Calculated properties

D019 Fe₃Ga(10-10) surface (P6₃/mmc), FeGa termination above 2 Fe by r2SCAN -> local magnetic moment of the topmost Fe atoms 2.88 Bohr magnetons
Li3Rh2NpS6 (C2/m) by r²SCAN shifted to the HSE06 gap -> refractive index in the long-wavelength limit 3.28, high-frequency dielectric constant 10.7, real part of the complex refractive index at 589 nm 2.84, birefringence Δn at long wavelengths 0.657, optical anisotropy Δn (589 nm) 0.175, lowest photon energy with direct absorption coefficient α_dir ≥ 1 μm⁻¹ 1.41 eV
WGeSi (C2/c) by PBEsol -> lowest zone-centre optic mode frequency (negative when imaginary) 124.2 1/cm
YTaN2O (C2/m) by HSE06 -> calculated minimum direct band gap 1.667 eV [experimental value: YTaN2O (alloy, Pnma): band gap 2.1 eV (diffuse reflectance)]
NbS₂H (R3m) by RPA@r²SCAN -> formation energy per atom -1.0 eV per atom
ThCu₄Au (F-43m), face: (1 0 0) by PBEsol -> γ_(100) for the most stable termination 1.59 J/m2, (100) work function for the energetically most favorable termination 2.84 eV
rhombohedral CaCN₂(11-20)/tetragonal Ga₂Te₅(101) by r²SCAN+rVV10 with HSE06 band edges -> barrier height for holes going from CaCN₂ to Ga₂Te₅ -1.05 eV, barrier height for electrons going from Ga₂Te₅ to CaCN₂ 2.31 eV
CrAl (Fd-3m), Mn substituting for Cr, 1 in 16 by DSH (remark: doubtful) -> net spin magnetisation per cell 0.489 Bohr magnetons, largest local spin magnetic moment μ_spin 4.300 Bohr magnetons
Y₂Ru₂Al (Immm) by r2SCAN -> PDOS(EF) of yttrium 4d orbitals per eV per atom of Y 0.44, PDOS(EF) of ruthenium 4d orbitals per eV per atom of Ru 0.92, PDOS(EF) of aluminum 3p orbitals per eV per atom of Al 0.22
Ca2Ir2Zn3Ga (Cm) by r2SCAN (remark: metallic, and in good metals electrons carry most of the heat) -> B/G ratio 2.16, longitudinal wave velocity 3.37 km s⁻¹, vt 1.80 km s⁻¹, average speed of sound 2.02 km s⁻¹, Debye characteristic temperature 225 K, lower limit of lattice thermal conductivity 0.55 W m⁻¹ K⁻¹
BaPdGe (P2₁3) by r2SCAN -> magnitude of e²qQ/h at the Pd site 166 MHz, highest ν_NQR(Pd) 49.7 MHz, Ge-site Vzz 7.66 ×10²¹ V/m², EFG asymmetry parameter η at the Ge site 0.00, magnitude of e²qQ/h at the Ge site 36.3 MHz, highest ν_NQR(Ge) 6.05 MHz
HfCoZn2 (Pmmn) by r2SCAN -> N(EF) with SOC 0.43 per eV per atom, cohesive energy Ec including the spin-orbit interaction 3.59 eV per atom
Zn2HfO4 (C2/m) by r2SCAN -> most intense Raman peak 84 1/cm, area % of the strongest Raman peak 39, Raman scattering efficiency of the most intense mode 68 ×10⁻⁹ per cm per sr, Raman efficiency summed over all modes 170 ×10⁻⁹ per cm per sr, average high-frequency dielectric constant ε∞ 3.90
rhombohedral NaInSe₂(10-11)/rhombohedral RbErS₂(0001) by r²SCAN+rVV10 with HSE06 band edges (remark: 4f levels left out) -> barrier height for holes going from NaInSe₂ to RbErS₂ -0.784 eV, barrier height for electrons going from RbErS₂ to NaInSe₂ -2.17 eV
BaGd₂ZnO₅ (Pnma) by r²SCAN+rVV10, with HSE06's ε∞ -> static relative permittivity 20 [experimental value: static permittivity 17.2 (ceramic, at 9.8 GHz)]
VRuRh₂ (P4/mmm) by r2SCAN (remark: metallic, and in good metals electrons carry most of the heat) -> B/G ratio 1.72, longitudinal wave velocity 6.79 km s⁻¹, vt 3.88 km s⁻¹, average speed of sound 4.31 km s⁻¹, Debye characteristic temperature 540 K, lower limit of lattice thermal conductivity 1.4 W m⁻¹ K⁻¹